According to r2SCAN+U linear response, Monte Carlo, alpha-Fe₂O₃ (transition: Néel) has an AFM transition temperature T_N from linear-response Jij of 808 K. When it is measured, the Néel temperature is 955 K (hematite (α), weakly ferrimagnetic above 260 K).

At the r2SCAN linear response, Monte Carlo level, SrReO₃ (strontium rhenium oxide) in R3̄c shows an AFM transition temperature T_N from linear-response Jij of 1085 K.

According to r2SCAN linear response, Monte Carlo, SrFe2O4 in R32 has an AFM transition temperature T_N from linear-response Jij of 1053 K.

At the r2SCAN linear response, Monte Carlo level, K₂CuCd₂O₈C₂ in Cmce shows an AFM transition temperature T_N from linear-response Jij of 232 K.

According to r2SCAN linear response, Monte Carlo, RbCoO2 in I-42d (transition: Néel) has an AFM transition temperature T_N from linear-response Jij of 813 K.

At the r2SCAN linear response, Monte Carlo level, BaFe₂O₄ (barium iron oxide) in Cmc2₁ shows an AFM transition temperature T_N from linear-response Jij of 911 K. Experimentally, it has a Néel temperature of 880 K (orthorhombic).

According to r2SCAN linear response, Monte Carlo, LiCuFe2Te4 in I-42m has an AFM transition temperature T_N from linear-response Jij of 665 K.

At the r2SCAN linear response, Monte Carlo level, La₂Cu₂O₅ (lanthanum copper oxide) in Pbam shows an AFM transition temperature T_N from linear-response Jij of 245 K. Experimentally, La2Cu2O5 (Pbam) has a Néel temperature of 120 K (by NMR and muon spin relaxation).

According to r2SCAN linear response, Monte Carlo, zinc-blende CoO in F-43m (transition: Néel) has an AFM transition temperature T_N from linear-response Jij of 55 K. In experiments on CoO (rocksalt, Fm-3m), the Néel temperature is 291 K (bulk, approximate).

At the r2SCAN linear response, Monte Carlo level, NiPdO₂ (nickel palladium oxide) in R3̄m shows an AFM transition temperature T_N from linear-response Jij of 635 K.

At the r2SCAN linear response, Monte Carlo level, CaFe₂Se₄ (calcium iron selenide) in P4/nbm shows an AFM transition temperature T_N from linear-response Jij of 656 K.

At the r2SCAN linear response, Monte Carlo level, Na₄Fe₂BeAs₄ (sodium iron beryllium arsenide) in I4̄2m (transition: Néel) shows an AFM transition temperature T_N from linear-response Jij of 684 K.

According to PBE+U linear response, Monte Carlo, Na₂MnIrO₆ (sodium manganese iridium oxide) in R3 (transition: Néel) has an AFM transition temperature T_N from linear-response Jij of 209 K.

According to r2SCAN linear response, Monte Carlo, LuFeO3 in R3c has an AFM transition temperature T_N from linear-response Jij of 633 K. In experiments on LuFeO3 (orthoferrite, Pnma), the Néel temperature is 623 K.

At the PBE linear response, Monte Carlo level, intermetallic Mn₆Ru₂Cu in I4/mmm (transition: Néel) shows an AFM transition temperature T_N from linear-response Jij of 656 K.

At the r2SCAN linear response, Monte Carlo level, La2CuO4 in Cmce (transition: Néel) shows an AFM transition temperature T_N from linear-response Jij of 247 K. Measurements on it find a Néel temperature of 320 K.

According to r2SCAN linear response, Monte Carlo, CsFeS₂ (cesium iron sulfide) in I4̄2d has an AFM transition temperature T_N from linear-response Jij of 1041 K.

According to r2SCAN linear response, Monte Carlo, Cs₂MnSnCl₆ (cesium manganese tin chloride) in Fm3̄m (transition: Néel) has an AFM transition temperature T_N from linear-response Jij of 8 K.

According to r2SCAN linear response, Monte Carlo, KFeO₂ (potassium iron oxide) in P3₂21 has an AFM transition temperature T_N from linear-response Jij of 1045 K. In the lab, KFeO2 (Pbca) shows a Néel temperature of 1000 K (roughly, by neutron diffraction, on a powder).

According to r2SCAN linear response, Monte Carlo, K2CoPdF6 in P-1 has an AFM transition temperature T_N from linear-response Jij of 20 K.

At the r2SCAN linear response, Monte Carlo level, K2MnCl5 in P4/mmm (transition: Néel) shows an AFM transition temperature T_N from linear-response Jij of 97 K.

According to r2SCAN linear response, Monte Carlo, Sr₂CrOsO₆ (strontium chromium osmium oxide) in Pmma has an AFM transition temperature T_N from linear-response Jij of 527 K.